Simulation summary

r²SCAN gives orthorhombic Nb₁₁Ta [Cmmm] a lattice constant c of 6.599 Å, a density of 9.235 g/cm³ and a mean distance to the nearest neighbour of 2.851 Å.

r2SCAN+rVV10 with HSE06 band edges predicts that a P6₃/mmc Ti₂AlN(0001)/4H SiC(0001)A Schottky contact, coincidence cell 2 (remark: this method failed a lab check: a barrier's change between two metals on one substrate) has an electron barrier of 1.43 eV and a hole barrier of 1.71 eV.

PET-OMAD-S+D3(BJ) (machine-learned potential) predicts that trigonal Pb₂ZnI₆ [P-31m] has an elastic constant C44 of 6.22 GPa and a Poisson's ratio (Hill average) of 0.329.

HISS+SOC gives monoclinic BaW₂O₆ [C2/m] a lowest optical phonon at the zone centre (negative if imaginary) of 85.24 cm⁻¹.

r²SCAN gives the cubic Mg₆Bi₂PN (110) surface [Fm-3m] (outermost layer 2 Mg, subsurface Mg₂Bi₂PN, from the bulk band edges) a surface ionization energy of 3.88 eV.

r²SCAN gives Hf4NiGa [P4/mcc] a volume of 18.7 Å³/atom.

r2SCAN+rVV10 predicts that R-3m Ge4As2Te7(0001) on R-3m Bi2Te2S(0001) has a work of separation of 0.334 J/m² and a shortest distance across of 3.78 Å.

HSE06 gives tetragonal MgHgGe₂P₄ [I-4] (+1.2% axial strain in the [001] direction) a mean transverse strain of -0.403 %.

r²SCAN predicts that orthorhombic Sc₃TaCo₄ [Pmmm] has a formation energy of -0.30 eV/atom.

r²SCAN gives MgAl2Se4 [Cccm] a lowest optical phonon at the zone centre (negative if imaginary) of -99.48 cm⁻¹.

r2SCAN+rVV10 predicts that cubic SeI₂ [Fd-3m] has a mean Bader charge (Se) of -0.14 e and a mean Bader charge (I) of 0.07 e.

r2SCAN+rVV10 gives ZrNI/WSSe bilayer a binding energy of 16.3 meV/Å², a spacing of 3.69 Å and an interface dipole of -0.0532 eV.

r²SCAN predicts that L10 AgAu [P4/mmm] has a resistivity rise at 300 K of 0.34 % per K, a resistivity at 77 K of 0.56 μΩ cm, a resistivity of 8nm wire along best of three axes at 300 K of 11 μΩ cm, a current weighted mean free path at 300 K of 36 nm, a Drude lifetime at 300 K of 24 fs and an electronic thermal conductivity by Wiedemann Franz at 300 K of 270 W/(m K).

r2SCAN+rVV10 gives amorphous 23.5La₂O₃-40.7TiO₂-35.8HfO₂ (mol%) (remark: a learned potential made the glass) a mean Born charge (Hf) of 4.91 e, a mean Born charge (La) of 4.30 e, a mean Born charge (O) of -2.52 e and a mean Born charge (Ti) of 4.55 e.

r2SCAN+rVV10 predicts that triclinic C₁₇H₁₃NO₃ [P-1] has a volume of 9.1 Å³/atom.

HSEsol gives tetragonal MgZnO₂ [I4₁/amd] a computed band gap of 3.86 eV. As measured, MgZnO2 (alloy, P63mc) has a band gap of 4.5 eV (film).

r²SCAN predicts that tetragonal Hf₂Rh₂Cu₂InAl [P-4m2] has a field gradient Vzz (Rh) of -1.17 ×10²¹ V/m², a field gradient's asymmetry (Rh) of 0.21, a field gradient Vzz (Cu) of 0.65 ×10²¹ V/m², a field gradient's asymmetry (Cu) of 0.33, a quadrupole coupling size (Cu) of 3.47 MHz and a highest NQR line (Cu) of 1.77 MHz.

r²SCAN predicts that cubic Ca₃Ru₄Si₄ [I-43m] has a wavelength (dip in reflectance) of 570 nm and a reflectance (dip in reflectance) of 37 %.

HSE06 + spin-orbit coupling predicts that electron transport in monoclinic LiH₂PO₂ [C2/m] has a highest power factor over relaxation time (300 K) of 12 ×10¹⁰ W/(m K² s), a highest power factor over relaxation time (600 K) of 33 ×10¹⁰ W/(m K² s) and a highest power factor over relaxation time (900 K) of 55 ×10¹⁰ W/(m K² s).

r²SCAN predicts that distorted infinite-layer CaFeO₂ has a largest longitudinal piezoelectric strain coefficient of 14.1 pC/N, a largest longitudinal piezoelectric stress coefficient of 0.83 C/m², a largest transverse coefficient e31,f of a clamped film of 1.19 C/m², a hydrostatic piezoelectric coefficient of 0.0 pC/N and a largest piezoelectric shear coefficient of 31.6 pC/N.

r²SCAN predicts that tetragonal Sc₂MnRuCo₄C₂ [I4/mmm] has a formation energy of -0.24 eV/atom.

r²SCAN predicts that cubic LaNiBi [F-43m] has a lowest optical phonon at the zone centre (negative if imaginary) of 107.6 cm⁻¹.

r2SCAN+rVV10 predicts that tetragonal CoPdCu₄Zn₆ [I4/mmm] has a volume of 12.4 Å³/atom.

r2SCAN+rVV10 gives orthorhombic Cs₃OCl [Pnma] a rms displacement at 298 K (Cl, a) of 0.182 Å, a rms displacement at 298 K (Cl, b) of 0.177 Å and a rms displacement at 298 K (Cl, c) of 0.171 Å.

r2SCAN+U predicts that monoclinic Y₂MnFeO₆ [P2₁/c] has a bulk modulus of 179 GPa.

r2SCAN with HSE06 band edges gives Pt on Na's site in Na2PtH6 [Fm-3m] a unpaired electrons (charge -2) of 1.

BEEF-vdW against the same mixture relaxed again gives monoclinic BaLa₅Ir₃ [P2₁/m] (compare: mixture) an energy in BEEF-vdW above the mixture of its competing phases of 38 meV per atom.

PBEsol+D3(BJ) predicts that monoclinic AgAuCl₄ [C2/m] (+3% axial strain in the [001] direction) has a computed band gap of 0.45 eV.

r²SCAN predicts that cubic PtSnSe [P2₁3] (at a temperature of 600 K) has a frequency below which heat is carried (50%) of 44 cm-1 and a frequency below which heat is carried (90%) of 83 cm-1.

r2SCAN+rVV10 gives orthorhombic Cs₂TiP₂ [Ibam] a mean Bader basin volume (Cs) of 39.7 Å³, a mean Bader basin volume (Ti) of 11.2 Å³ and a mean Bader basin volume (P) of 40.5 Å³.

r2SCAN with HSE06 band edges predicts that a Hᵢ center in β-NaGaO₂ has a transition level above valence band (+1/-1) of 4.10 eV and a transition level below conduction band (+1/-1) of 0.55 eV.

r²SCAN predicts that tetragonal W₄SiB [P4/mcc] has a bulk modulus of 319 GPa.